Simulation summary

Compound & Symmetry & System & Functional & Remark & Result & experiment \\
\hline
Si₀.₃₆₄Sn₀.₆₃₆Se₂ & P3̄m1, no. 164 & substitutionally disordered alloy & HSE06 hybrid DFT & - & calculated electronic band gap Eg with SOC included 1.03 eV; calculated Eg bowing factor 0.66 eV; band gap bowing with SOC 0.50 eV & - \\
V₂PtS₂Se₄ & P3m1, no. 156 & - & rVV10 & - & frequency of the lowest Γ-point optical mode (negative values denote imaginary frequencies) 26.23 cm-1 & - \\
c-BAs & - & defect pair of Si substituting for B and Si substituting for B & HSE06 hybrid DFT & shallow levels aren't counted & highest charge state in which the defect is stable 2 e; lowest stable charge state 0 e & - \\
MnCo2Ru & P4/mmm & - & r2SCAN meta-GGA & - & mean Bader charge on manganese atoms 0.60 e; mean Bader charge on cobalt atoms -0.02 e; mean Bader charge on ruthenium atoms -0.57 e & - \\
SrAu11Ga & C2/m & - & r2SCAN meta-GGA & - & optical dielectric constant (real part, 633 nm) -13; imaginary relative permittivity (2nk) at 633 nm 12 & - \\
cubic perovskite SrTiO₃ & - & - & r2SCAN meta-GGA & - & V/N 12.0 A^3/atom & volume 11.85 Å³/atom (diffraction) \\
YTeO₃(NO₃) & Cmce, no. 64 & holes in the valence band & r²SCAN with spin–orbit coupling & - & maximum PF/τ at 300 K 5.3 ×10¹⁰ W/(m K² s); maximum PF/τ at 600 K 7.4 ×10¹⁰ W/(m K² s); maximum PF/τ at 900 K 7.9 ×10¹⁰ W/(m K² s) & - \\
La₂SnS₅ & Pbam, no. 55 & electron carriers & r²SCAN with spin–orbit coupling & The undoped crystal's own electrons and holes change the coefficient by 10 μV/K or more up to 10¹⁹ per cm³ at 600 K and up to 10¹⁹ at 900 K, and the second set's often at heavier doping and lower temperature too. Those values hang on the gap, and on giving electrons and holes the same relaxation time. r2SCAN usually makes a gap too narrow. HSE06 gives these bands a gap of 0.60 eV & Seebeck coefficient S at T = 600 K and doping concentration 1e+18 cm⁻³ -117 uV/K; Seebeck coefficient S at T = 600 K and doping concentration 1e+19 cm⁻³ -173 uV/K; Seebeck coefficient S at T = 600 K and doping concentration 1e+20 cm⁻³ -81 uV/K & - \\
Rb₂BaSnTe₄ & P2₁2₁2, no. 18 & - & HSE06 hybrid DFT & - & calculated direct gap Eg^dir 1.72 eV; calculated electronic band gap Eg with SOC included 1.57 eV & - \\
Ga2Al3N5 & I-4m2 & Pb substituting for Al (site 1 of 2), 1 in 15 & HLE17 & - & calculated largest energy gap near the Fermi level 1.931 eV; calculated gap between the highest occupied and lowest unoccupied levels 0.403 eV & Ga2Al3N5 (alloy, P63mc): band gap 5.0 eV (film, 10 K, band-edge photoluminescence peak) \\
Zr₃Ti₃MnCo₂Pd₃ & Cmm2, no. 35 & - & r2SCAN meta-GGA & - & density of states N(E) averaged over approximately EF ± 0.4 eV 0.794 states/eV per atom; highest Γ-point phonon frequency of the simulation cell 291.1 cm-1; mixing energy relative to ZrTiCoPd and ZrTiMnPd in the P4mm structure 2.47 meV atom⁻¹ & - \\
Al₀.₉₃₇₅In₀.₀₆₂₅As/Al₀.₈₁₂₅In₀.₁₈₇₅P heterojunction grown on GaAs(001) & - & - & HSE06 with spin–orbit coupling & - & conduction band step from Al0.9375In0.0625As to Al0.8125In0.1875P -0.264 eV; valence band step from Al0.8125In0.1875P to Al0.9375In0.0625As 0.379 eV; calculated bandgap of Al0.9375In0.0625As 1.92 eV; calculated bandgap of Al0.8125In0.1875P 2.04 eV & - \\
MgPd(111) [Pm3̄m] on a Ta₂N(0001) [P3̄1m] substrate & - & - & r²SCAN+rVV10 & - & work of separation W_sep 3.63 J m⁻²; closest atomic contact across the interface 2.50 Å; work function of MgPd minus that of Ta₂N -0.528 eV & - \\
α-CdP₂ & - & - & r2SCAN meta-GGA & - & Cd root mean square displacement (1D RMSD) at 0 K 0.044 Å; P root mean square displacement (1D RMSD) at 0 K 0.050 Å & - \\
Ru₆Cu₃Sb₈ & P3̄m1, no. 164 & - & r2SCAN meta-GGA & - & saturation magnetization 0.018 T; spin polarization ratio at the Fermi level 31 % & - \\
MgSi₂₃ & Pm3̄n, no. 223 & 300 K & r2SCAN meta-GGA & - & cutoff frequency for 50% of the phonon heat transport in 100 nm grains 125 cm-1; cutoff frequency for 90% of the phonon heat transport in 100 nm grains 274 cm-1 & - \\